Calculated properties

With CHGNet 0.3.0+D3(BJ) (machine-learned potential), we obtain for a sheet of S1 Se1 Si1 (#156) (2L) a cleavage energy of 0.40 J/m².
With GGA-PBEsol, we obtain for Ta (Im-3m) (+1.5% biaxial strain in the (001) plane) a density of 16.80 g/cm³, a mean distance to the nearest neighbour of 2.854 Å, a shortest distance from Ta to its first shell of neighbours of 2.854 Å, a longest distance from Ta to its first shell of neighbours of 2.854 Å and a strain normal to the (001) plane of -1.757 %. When unstrained Ta (Im-3m) is measured, the density is 16.69 g/cm³ (298 K).
With PBEsol on HSE06 bands + SOC, we obtain for wurtzite InN (P63mc) (remark: doubtful: the result may have an error that comes from the set-up or the analysis) an electron mobility at 300 K (mean over directions) of 5231 cm²/(V s), an electron mobility at 300 K (in the basal plane) of 5430 cm²/(V s), an electron mobility at 300 K (along c) of 4832 cm²/(V s), an electron mobility at 300 K (along the stress) of 4832 cm²/(V s) and an electron mobility at 300 K (across the stress, on average) of 5430 cm²/(V s). When it is measured, the electron mobility is 3300 cm²/(V s), the electron mobility is 3200 cm²/(V s) (wurtzite) and the electron mobility is 3200 cm²/(V s) (wurtzite, 298 K, low doping).
Calculations on antifluorite Ca₂Si with GGA-PBEsol yield a Poisson's ratio (Hill average) of 0.232, a longitudinal speed of sound in a polycrystal of 6.012 km/s, a transverse speed of sound in a polycrystal of 3.552 km/s and an elastic Debye temperature of 378.3 K.
With r2SCAN+rVV10, we obtain for RbGaTe2 (I4/mcm) a density of 5.08 g/cm³, an energy above competing phases of -72 meV/atom and a cohesive energy of 3.06 eV/atom.
With GGA-PBEsol, we obtain for Re1 Tc1 Ti1 (#63) a density of 12.64 g/cm³ and a states at Fermi level of 0.51 per eV per atom.
With r²SCAN, we obtain for Mo1 Na1 Nb1 O6 (#1) a volume of 12.9 Å³ per atom.
Calculations on N4 Ta1 U1 Zr2 (#160) with r²SCAN yield a calculated band gap of 0.00 eV.
With r2SCAN+rVV10, we obtain for CrO3 (C2/m) a formation energy of -1.62 eV per atom. In the lab, CrO3 (Ama2) shows a formation enthalpy of -140.9 kcal/mol (298 K).
Calculations on Ba1 I6 Tl4 (#128) with r2SCAN+rVV10 yield a bulk modulus of 15 GPa.
Calculations on Al2 Ba1 Pt1 (#63) with r²SCAN yield a volume of 24.5 Å³ per atom.
With HSE, we obtain for As2 Sr2 Zn1 (#59) a calculated least direct gap of 0.82 eV, a density of 4.75 g/cm³ and an energy above competing phases of 12 meV/atom.
With r²SCAN, we obtain for Al1 B1 Cs2 H8 O8 (#86) a density of 3.06 g/cm³, an energy above competing phases of 14 meV/atom and a cohesive energy of 4.32 eV/atom.
Calculations on Fr2KYCl6 (Fm-3m) with r2SCAN0 yield a calculated least direct gap of 7.41 eV, a density of 3.70 g/cm³ and an energy above competing phases of -27 meV/atom.
With r2SCAN+rVV10, we obtain for AgRuF6 (R-3) a formation energy of -1.85 eV per atom.
With r2SCAN+rVV10, we obtain for H2 O4 Te1 (#14) a bulk modulus of 55 GPa.
Calculations on NaTl-type LiZn (#227) with GGA-PBEsol yield an electron-phonon coupling constant λ of 0.421 and an electrons' mean free path at 300 K of 11.95 nm.
With r²SCAN, we obtain for Cd1 H6 La1 Ru1 (#216) a density of H s states at the Fermi level of 0.071 per eV per atom of any kind.
With r2SCAN, for the best-conducting or the mean polarisation, we obtain for MgNiAl2 (Cmcm) an energy of the lowest plasmon for the best-conducting or the mean polarisation of 16.28 eV.
Calculations on the (100) surface of B11 TiAg (P4/nmm) (5.8 Å film) with GGA-PBE yield a mean distance to the nearest neighbour of 2.772 Å, a distance between the film's outermost nuclei of 4.366 Å and a shortest distance between two atoms of 2.687 Å.
With r²SCAN, we obtain for tetradymite-type Hf2PTe2 (R-3m) a volume of 25.7 Å³ per atom.
Calculations on chalcopyrite ZnGeP₂ (#122) with r2SCAN+rVV10 yield a calculated least direct gap of 1.56 eV. Measurements on ZnGeP2 (I-42d) find a smallest direct gap of 2.34 eV (chalcopyrite, 298 K, at Gamma).
Calculations on Bi1 Cd1 Na1 (#62) with r²SCAN yield a density of 6.62 g/cm³, a cohesive energy of 1.82 eV/atom and a states at Fermi level of 0.03 per eV per atom.
Calculations on Cl7 Cs1 Na2 Pb2 (#139) with r²SCAN yield a volume of 31.0 Å³ per atom.
Calculations on Pt7 Sc14 Sm12 (#202) with r²SCAN (remark: 4f moments left out; the magnetic order is undecided) yield a net magnetic moment of 0.11 μB per atom.
Calculations on rock-salt LaTe with GGA-PBEsol yield a bulk modulus of 62 GPa. When it is measured, the bulk modulus is 60.6 GPa.
Calculations on MgO (Fm-3m) (at 3 GPa) with PW91 yield a volume of 9.6 Å³ per atom. When MgO (Fm-3m) at ambient pressure is measured, the volume is 9.33 Å³/atom (diffraction).
Calculations on Cl6 Si1 Tl2 (#186) with DD-RSH-CAM with spin-orbit coupling yield a calculated band gap of 5.09 eV.
Calculations on B2 CsH with a fit to the RPA's screening (on r2SCAN's bands) yield an inverse range of the screening of 1.15 Å⁻¹.
With SevenNet-0 (machine-learned potential), we obtain for cooperite (PtS) a volume of 19.1 Å³ per atom. As measured, it has a volume of 18.36 Å³/atom (diffraction).
Calculations on F4 K1 Mo1 (#4) with r²SCAN yield a net magnetic moment of 0.00 μB per atom.
Calculations on Ca1 P2 Pa1 (#227) with r2SCAN, from the Fermi surface yield a mean plasma frequency of 2.06 eV.